First-principles data

- Na2CdSe2 (P3m1, No. 156): HSE06 theoretical smallest direct gap 1.47 eV, theoretical band gap in the presence of spin-orbit coupling 1.39 eV
- CH3ON5 (Cc, No. 9): HSE06 theoretical smallest direct gap 4.50 eV, theoretical band gap in the presence of spin-orbit coupling 4.50 eV
- MnSc2O4 (Fd-3m): r2SCAN+U theoretical smallest direct gap 3.50 eV
- SrBi4Si3O13 (P6_3, No. 173): r²SCAN theoretical smallest direct gap 4.30 eV, theoretical band gap in the presence of spin-orbit coupling 3.48 eV
- Tl3Ca2US6 (C2/m, No. 12): HSE06 theoretical smallest direct gap 2.43 eV
- C14H8S4 (Cc, No. 9): HSE06 theoretical smallest direct gap 2.83 eV, theoretical band gap in the presence of spin-orbit coupling 2.83 eV
- NaSbTeO6 (P321, No. 150): HSE06 theoretical smallest direct gap 3.37 eV
- Sr3O2(AsO4) (Cmc21): HSE06 theoretical smallest direct gap 2.34 eV
- Bi2O2Se (I4/mmm), on the r2SCAN structure: evGW0 theoretical smallest direct gap 2.17 eV
- SrLaCuSe3 (P2_1/m, No. 11): r2SCAN+rVV10 theoretical smallest direct gap 0.85 eV
- Tl2PbTe2 (R-3m): HSE06+D3 theoretical smallest direct gap 0.84 eV, theoretical band gap in the presence of spin-orbit coupling 0.05 eV, theoretical density 8.81 g/cm3, ΔE vs. competing phases 36 meV atom⁻¹
- RbLiTcCl6 (P-31c, No. 163): HSE06 theoretical smallest direct gap 3.31 eV
- CsYCdSe3 (Cmcm, No. 63): B3LYP theoretical smallest direct gap 3.30 eV [experiment: optical gap 2.54 eV (for light along the 11.1 Å axis, at an unstated temperature, by optical absorption, on a single crystal)]
- KTiPSe5 (C2/m, No. 12): HSE06 theoretical smallest direct gap 1.86 eV
- TlOH·H2O (P2_1/c, No. 14): HSE06 theoretical smallest direct gap 4.09 eV
- PbUHfS6 (P-31c, No. 163): r2SCAN+rVV10 theoretical smallest direct gap 0.45 eV, theoretical band gap in the presence of spin-orbit coupling 0.26 eV
- NaLi2CrCl6 (C2/c, No. 15): HSE06 theoretical smallest direct gap 3.85 eV
- C8H10O4 (P-1, No. 2): HSE06 theoretical smallest direct gap 3.36 eV, theoretical band gap in the presence of spin-orbit coupling 3.30 eV
- Ba2DySbO6 (Fm-3m): r²SCAN (remark: 4f levels left out) theoretical smallest direct gap 4.67 eV [experiment: band gap 4.52 eV (UV-Vis reflectance)]
- Na2In2GeS6 (Cc, No. 9), on the r2SCAN+rVV10 structure: PBE0 theoretical smallest direct gap 4.08 eV [experiment: band gap 3.17 eV (powder, 298 K, UV-vis diffuse reflectance)]
- KSrAsO4 (P2_12_12_1, No. 19): HSE06 theoretical smallest direct gap 6.01 eV, theoretical band gap in the presence of spin-orbit coupling 6.00 eV
- SrMnO3 (C2/c, No. 15): HSE06 theoretical smallest direct gap 3.97 eV [experiment: SrMnO3 (4H hexagonal perovskite, P63/mmc): band gap 2.5 eV (film, UV-Vis transmission)]
- Sr3BiMn2Ti2O12 (C2/m, No. 12): HSE06 theoretical smallest direct gap 1.94 eV, theoretical band gap in the presence of spin-orbit coupling 1.83 eV
- CaAuF4 (I4/mcm, No. 140): HSE06 theoretical smallest direct gap 3.11 eV, theoretical band gap in the presence of spin-orbit coupling 2.98 eV
- K6SnBr8 (R-3, No. 148): HSE06 theoretical smallest direct gap 4.32 eV, theoretical band gap in the presence of spin-orbit coupling 4.12 eV, theoretical direct gap E_g,dir with spin-orbit coupling included 4.20 eV
- LaBiO3 (Pnma, No. 62): r²SCAN theoretical smallest direct gap 3.26 eV, theoretical band gap in the presence of spin-orbit coupling 2.90 eV
- Ca2CrNbO6 (P2_1/c, No. 14): HSE06 theoretical smallest direct gap 3.79 eV
- zinc blende BSb: r2SCAN+rVV10, corrected for spin-orbit coupling theoretical smallest direct gap 2.62 eV
- FrAu3Se2 (P-3m1, No. 164): HSE06 theoretical smallest direct gap 2.77 eV, theoretical band gap in the presence of spin-orbit coupling 2.41 eV, theoretical direct gap E_g,dir with spin-orbit coupling included 2.47 eV
- Sr2CePuO6 (P2_1/c, No. 14): HSE06 theoretical smallest direct gap 3.07 eV
- Fr2In4O7 (P-31m): HSE06 theoretical smallest direct gap 2.76 eV, theoretical band gap in the presence of spin-orbit coupling 2.63 eV, theoretical direct gap E_g,dir with spin-orbit coupling included 2.63 eV
- Ag2HgCl4 (I-42m, No. 121): r2SCAN+rVV10 theoretical smallest direct gap 1.47 eV, theoretical band gap in the presence of spin-orbit coupling 1.41 eV